DFT results

At the DFT-r2SCAN level, ordered Sn0.25Ge0.75Te (Pmmm, no. 47) shows an a of 4.287 Å, a unit cell dimension b of 6.087 Å, a unit-cell parameter c of 8.598 Å, a ρ of 6.270 g/cm^3 and a mean NN distance of 3.003 Å. At the r2SCAN with the coupling to phonons level, TiNbC2 (P4/mmm, no. 123) shows an electronic specific heat coefficient γ calculated with r2SCAN of 4.44 mJ/(mol K²). According to r2SCAN + SOC, Sn3S4 (R-3m, no. 166) (remark: The undoped crystal's own electrons and holes change the coefficient by 10 μV/K or more up to 10²¹ per cm³ at 300 K, up to 10²¹ at 600 K and up to 10²¹ at 900 K, and the second set's often at heavier doping and lower temperature too. Those values hang on the overlap, and on giving electrons and holes the same relaxation time. r2SCAN can close a real gap. HSE06 gives these bands no gap) has an intrinsic a-axis thermopower at room temperature of 13 μV K⁻¹, an intrinsic a-axis thermopower at 600 K of 9 μV K⁻¹, an intrinsic a-axis thermopower at 900 K of 11 μV K⁻¹, a Seebeck tensor component S_cc at room temperature without doping of 11 μV K⁻¹, a Seebeck tensor component S_cc at 600 K without doping of 13 μV K⁻¹ and a Seebeck tensor component S_cc at 900 K without doping of 17 μV K⁻¹. At the r2SCAN+rVV10 level, La6Co2Pt (P-31m, no. 162) shows an atomic volume of 32.2 A^3/atom. According to DFT-r2SCAN, Zr3Se (I-4, no. 82) has a principal component of the electric field gradient at the selenium site of 3.34 ×10²¹ V/m² and a Se quadrupolar asymmetry parameter η_Q of 0.81. According to r2SCAN+rVV10, Ta3SeI4Br3 (P3m1, no. 156) has a principal component of the electric field gradient at the tantalum site of -19.8 ×10²¹ V/m², a Ta quadrupolar asymmetry parameter η_Q of 0.08, a magnitude of C_Q(Ta) of 1517 MHz, a highest nuclear quadrupole resonance frequency of tantalum of 325 MHz, a principal component of the electric field gradient at the selenium site of -1.25 ×10²¹ V/m² and a Se quadrupolar asymmetry parameter η_Q of 0.00. At the r2SCAN+U level, KNiH9C2O10 (P-1, no. 2) shows a total magnetic moment per atom of 0.09 μB per atom. According to DFT-r2SCAN, Y3Sc2Rh3 (Cmcm, no. 63) has a CIELAB lightness of 75, a CIELAB a* of 3, a b* coordinate in CIELAB colour space of 0.00 and a chroma C* of 3. According to r2SCAN+rVV10, C3H5N9O4 (P21/m) has an electron effective mass m* of 22.00 m0. At the DFT-r2SCAN level, Hf4BN3 (Pm-3m, no. 221) shows a ρ of 13.17 g/cm^3, a signed distance to the hull of all other phases (positive above) of 0 meV atom⁻¹, a cohesive energy E_c of 7.47 eV atom⁻¹ and an electronic density of states at the Fermi level N(E_F) of 0.26 per eV per atom. According to DFT-r2SCAN, MnNi2Pt8 (C2/m, no. 12) has a total magnetic moment per atom of 0.75 μB per atom. According to BLYP, In (I4/mmm, no. 139) (remark: doubtful) has a D(E) averaged from about 0.2 eV below to about 0.2 eV above E_F of 0.554 states/eV per atom, a Fermi-surface average of v_F of 11.73 10⁵ m/s, an isotropically averaged Drude plasma energy of 8.473 eV and a direction-averaged ρλ of 8.950 10⁻¹⁶ Ω m². Experiment gives it a plasma energy of 10.9 eV (unrestricted Drude plus two-Lorentz fit). According to DFT-r2SCAN, TlMo6S8 (R-3, no. 148) has a ρλ along the worst axis of 42.7 ×10⁻¹⁶ Ω m². At the r2SCAN+rVV10 shifted to the HSE06 gap level, C14H14Cl2N4O4 (P21/c, no. 14) shows a RI (long-wavelength limit) of 1.78, an electronic dielectric constant of 3.18, a 589 nm refractive index of 1.84, a long-wavelength refractive-index anisotropy of 0.322, an optical anisotropy Δn (589 nm) of 0.356 and an Abbe no. of 17. At the r2SCAN+rVV10 with HSE06 band edges level, AgScSe2(10-12) deposited on Cu2SiS3(010) shows a hole barrier from AgScSe2 into Cu2SiS3 of 0.345 eV and an electron barrier from Cu2SiS3 into AgScSe2 of -0.810 eV. At the DFT-r2SCAN level, La2NiAl6Si4 (R-3m, no. 166) shows an unscreened Drude plasma energy of 3.37 eV, a minimum unscreened plasma energy over polarizations of 2.03 eV, a lowest-energy plasmon of 14.74 eV, a solar absorptance at zero transmittance of 50 %, a T_vis of a 10 nm film of 26 % and a spectral extent of optical hyperbolicity of 0.00 eV.